Simulation summary

Within PBEsol, CdZrO3 (space group R-3) is found to have a m$_e$* of 0.51 m0. Ge2SiC (space group P-4m2) (-3% biaxial strain in the (001) plane) was studied in PBEsol, where its second-order elastic constant C$_{33}$ equals 232.4 GPa, its second-order elastic constant C$_{44}$ equals 92.94 GPa, its strain energy E$_s$ equals 20.30 meV per atom, its average in-plane stress (tensile positive) equals -6.797 GPa, its Voigt-Reuss-Hill Poisson ratio ν$_{VRH}$ equals 0.274 and its aggregate compressional wave velocity V$_P$ equals 6.728 km s⁻¹. B19 Mg$_{0.5}$Cd$_{0.5}$ was studied in PBEsol, where its resistivity of a square wire of width 8 nm at 300 K equals 14.4 μΩ cm. A two-dimensional crystal of SnSSe (space group P2$_1$/m) (thickness 1 layer) was studied in PBE+D3(BJ), where its cleavage energy equals 0.33 J/m². Within PBE, delta-SnAu is found to have a N(E) within ~0.2 eV of E$_F$ of 0.317 states/eV per atom and a mean carrier speed at the Fermi energy of 11.42 10⁵ m/s. Within WC, c-boron monophosphide (uniaxially strained by +1.5% along [111]) is found to have a computed smallest valence-to-conduction band gap at the same k-point of 3.129 eV. As measured, BP (F-43m) has a smallest direct gap of 4.25 eV (film, photo- and electroreflectance). hcp elemental lithium (+3% [0001] uniaxial strain, lateral dimensions fixed) was studied in PBEsol, where its bulk resistivity × MFP, basal plane equals 9.360 10⁻¹⁶ Ω m² and its out-of-plane (c-axis) ρλ product equals 10.77 10⁻¹⁶ Ω m². Within r2SCAN, NaCl-type yttrium monosulphide is found to have a N(E) within ~0.2 eV of E$_F$ of 0.440 states/eV per atom, a mean carrier speed at the Fermi energy of 9.022 10⁵ m/s, an orientationally averaged unscreened plasma frequency of 6.892 eV and a product of resistivity and electron mean free path, averaged over directions of 9.993 10⁻¹⁶ Ω m². SnPt$_2$Cs$_2$(001) (space group Immm) was studied in PBE, where its surface formation energy equals 0.03 J/m². 2H-gold ((11$\bar{2}$0) plane strained biaxially by -0.8%) was studied in PBE, where its lowest optical phonon frequency at Γ (imaginary shown as negative) equals 37.96 1/cm. Within PBE, Pd$_2$O$_3$ (dipalladium trioxide) (space group Cmmm) is found to have a cell volume per atom of 11.7 Å³/atom. gamma-TiAl (space group P4/mmm) (at 8 GPa) was studied in PBEsol, where its bulk modulus equals 150 GPa. As measured, TiAl (γ, P4/mmm) at ambient pressure has a bulk modulus of 110 GPa (298 K). Li$_4$Ge$_4$Te$_3$Se$_3$ (space group Cm) was studied in r2SCAN+rVV10, where its formation energy equals -0.62 eV atom⁻¹. V$_3$Ta (space group Fm$\bar{3}$m) was studied in PBEsol, where its formation energy equals 0.05 eV atom⁻¹. Ru$_2$HfSi$_2$ (space group I4/mmm) was studied in r2SCAN, where its ρ equals 9.47 g/cm³, its cohesive energy (E$_{coh}$) equals 6.44 eV atom⁻¹ and its density of states at the Fermi level equals 0.29 per eV per atom. Within r2SCAN+rVV10, NbO$_2$F (niobium dioxide fluoride) (space group P4/mmm) is found to have a min. optical phonon freq. of -276 1/cm and a maximum zone-center phonon frequency with LO-TO splitting of 941 1/cm.